crystal; symmetry; case; experiment; functional; remark; result
Sr2CaTeO6; R-3; -; -; r2SCAN meta-GGA; -; computed smallest same-k valence-to-conduction gap with SOC 4.54 eV
HfF4·3H2O; P21/c; -; -; r2SCAN+rVV10; -; "hole effective mass at 18° from [101] 16 m_0; m*_h,b 21 m_0; hole effective mass at 10° from [10−1] 45 m_0"
Ti4VZn; C2/m, No. 12; -; -; r2SCAN meta-GGA; -; "Drude plasma frequency 2.18 eV; root-mean-square Fermi velocity 2.03 ×10⁵ m/s; ρ·λ 23.1 ×10⁻¹⁶ Ω m²; lowest free-carrier plasma energy 1.51 eV; maximum plasma energy ħω_p 2.52 eV; ρ × λ (best axis) 18.7 ×10⁻¹⁶ Ω m²"
Sn2O3; R-3, No. 148; -; -; r2SCAN+rVV10; -; volume per atom 16.8 Å3/atom
B2TeO5; C2/c, No. 15; -; -; r2SCAN+rVV10; -; "dE_g/dP -151 meV/GPa; computed slope of E_g versus the natural logarithm of volume 2.61 eV; computed direct band gap deformation potential ∂E_g,dir/∂ln V 2.95 eV; B 17.4 GPa"
Rb2K3PuO6; C2/m, No. 12; -; -; r2SCAN meta-GGA; -; "hole effective density of states (Nv) at 300 K 6e+20 cm^-3; energy offset ΔE to the next same-spin valence band 0.00 eV; splitting between the highest spin-up and highest spin-down valence states 0.08 eV"
LiInS2; Pna21; -; a = 6.874, b = 8.033, c = 6.462 Å (orthorhombic wurtzite-type (beta-NaFeO2 type), Pna21 setting, X-ray diffraction, on the paper's own axes); r2SCAN+D3; -; "a 6.891 angstrom; b-axis lattice constant 8.033 angstrom; c lattice constant 6.479 angstrom"
SrPt3Rh4O12; Im-3, No. 204; -; -; r2SCAN meta-GGA; -; mean local plus induced spin moment per Pt atom 0.54 μB
BaIn2O4; P21/c; Sn on In's site, site 4e at 0.08 0.24 0.19; -; HSE06 hybrid DFT; -; "transition level ε(0/1+) measured from the VBM 2.78 eV; transition level ε(0/1+) measured down from the CBM 0.00 eV"
AgCuCdSiTe4; I-4, No. 82; phosphorus-on-silicon substitution; -; r2SCAN+rVV10 with HSE06 band edges; -; full width at half maximum of the emission band at 300 K for electron capture at charge +1 0.21 eV
Cd2ZnTe2Se; Cmc21, No. 36; -; -; HSE06 with spin–orbit coupling; -; intrinsic conductivity normalised by the relaxation time τ at 900 K 0.00029 ×10¹⁸ per Ω m s
Rb2KRhF6; Fm-3m, No. 225; p-type carriers; -; r2SCAN with spin–orbit coupling; The holes are so heavy that they may hop rather than move in bands, which the calculation assumes; "S (300 K, doping 1e+18 cm⁻³) 820 μV K⁻¹; S (300 K, doping 1e+19 cm⁻³) 622 μV K⁻¹; S (300 K, doping 1e+20 cm⁻³) 423 μV K⁻¹; S (300 K, doping 1e+21 cm⁻³) 219 μV K⁻¹"
MgGe2O5; Cmcm, No. 63; -; -; DFT-LDA; -; hole conductivity effective mass (directional harmonic mean) 2.160 m_0
La–Hf–O glass (22.6 at.% La, 14.5 at.% Hf and 62.9 at.% O); -; -; -; r2SCAN+rVV10; "a learned potential made the glass; this method failed its lab check; its conductivities tend to be low"; "κ_AF(100 K) 0.416 W/(m·K); κ_AF(150 K) 0.549 W/(m·K); κ_AF(200 K) 0.639 W/(m·K); κ_AF(250 K) 0.700 W/(m·K); κ_AF(400 K) 0.789 W/(m·K); κ_AF(500 K) 0.814 W/(m·K)"
Ga7AlAs8; F-43m; holes; -; r2SCAN with spin–orbit coupling; -; "max. power factor/τ (T = 300 K) 9.5 ×10¹⁰ W/(m K² s); max. power factor/τ (T = 600 K) 34 ×10¹⁰ W/(m K² s); max. power factor/τ (T = 900 K) 61 ×10¹⁰ W/(m K² s)"
ZnSbN; Cm; -; -; r2SCAN+rVV10; -; "position of the reflectivity dip 490 nm; minimum reflectance of the dip 28 %"
Sc2V3O8; P-1, No. 2; -; -; PBEsol+U; -; wavenumber of the highest-lying longitudinal polar phonon 770 1/cm
amorphous Si81Y13La6 oxide; -; -; -; r2SCAN+rVV10; a learned potential made the glass; "average Born effective charge of La 3.76 e; average Born effective charge of O -1.73 e; average Born effective charge of Si 3.23 e; average Born effective charge of Y 3.54 e"
Mo5O12; Pbcn, No. 60; -; -; HSE06 hybrid DFT; -; net magnetization 0.00 μB per atom
La4Co3GeC3; Pm-3n, No. 223; -; -; r2SCAN meta-GGA; -; net magnetization 0.00 μB per atom
Ba2Sn; Pnma; Cr on Ba's site, site 4c at 0.15 0.25 0.58; -; r2SCAN with HSE06 band edges; further charges may be stable; "number of unpaired electrons in the 0 charge state 4; number of unpaired electrons in the -1 charge state 5"
Ga2S3; I-4, No. 82; -; -; r2SCAN+rVV10, without spin-orbit coupling, over all directions; -; average electron effective mass 0.31 m_0
Ta2NbO7F; Cmmm, No. 65; -; -; r2SCAN meta-GGA; -; "shear elastic modulus 124 GPa; E 320 GPa; Poisson's coefficient ν 0.29; ρ 7.33 g/cm³; B 248 GPa; universal elastic anisotropy (A_U) 1.7"
KGaSe2; C2/c, No. 15; (001)-oriented surface, film thickness 10.7 Å; -; HSE06 hybrid DFT; -; surface ionization potential 5.96 eV
ZnIn3AsTe4; P1, No. 1; -; -; r2SCAN with spin–orbit coupling; The undoped crystal's own electrons and holes change the coefficient by 10 μV/K or more up to 10¹⁸ per cm³ at 900 K, and the second set's often at heavier doping and lower temperature too. Those values hang on the gap, and on giving electrons and holes the same relaxation time. r2SCAN usually makes a gap too narrow. HSE06 gives these bands a gap of 1.20 eV; "relaxation-time-normalized electrical conductivity of the undoped crystal along its most conductive axis at 600 K 0.00040 ×10¹⁸ per Ω m s; relaxation-time-normalized electrical conductivity of the undoped crystal along its most conductive axis at 900 K 0.014 ×10¹⁸ per Ω m s; σ_2/τ (undoped, 600 K) 0.00039 ×10¹⁸ per Ω m s; σ_2/τ (undoped, 900 K) 0.014 ×10¹⁸ per Ω m s; lowest principal conductivity over scattering time at 600 K without doping 0.00036 ×10¹⁸ per Ω m s; lowest principal conductivity over scattering time at 900 K without doping 0.013 ×10¹⁸ per Ω m s"
MgRu6P4; P-6m2, No. 187; -; -; r2SCAN meta-GGA; -; DOS(E_F) 0.39 per eV per atom
La3SnO; Pm-3m, No. 221; -; -; HISS; -; computed energy gap 0.00 eV
Ba2AuAl7; P4mm; -; -; r2SCAN meta-GGA; -; volume per atom 23.2 Å3/atom
Ca4HoO(BO3)3; Cm; -; -; r2SCAN meta-GGA; signs depend on the cell's orientation; "r62 -1.43 pm/V; r33 1.03 pm/V; r21 -1.02 pm/V; r42 -0.97 pm/V; r31 0.95 pm/V; r11 0.93 pm/V"
Si3As4; P-43m, No. 215; -; -; r2SCAN meta-GGA; signs depend on the cell's orientation; piezoelectric charge constant (d14) 4.1 pC/N
Mn3FeNi12; P4/mmm; -; -; r2SCAN meta-GGA; -; "Fe–Ni nearest-neighbor distance 2.47 angstrom; Ni–Ni nearest-neighbor distance 2.47 angstrom; Mn–Ni nearest-neighbor distance 2.50 angstrom"
Li2MgHfO4; I-4m2, No. 119; -; -; r2SCAN meta-GGA; -; "average Bader volume of Li 3.0 Å^3; average Bader volume of Mg 4.5 Å^3; average Bader volume of Hf 9.7 Å^3; average Bader volume of O 14.5 Å^3"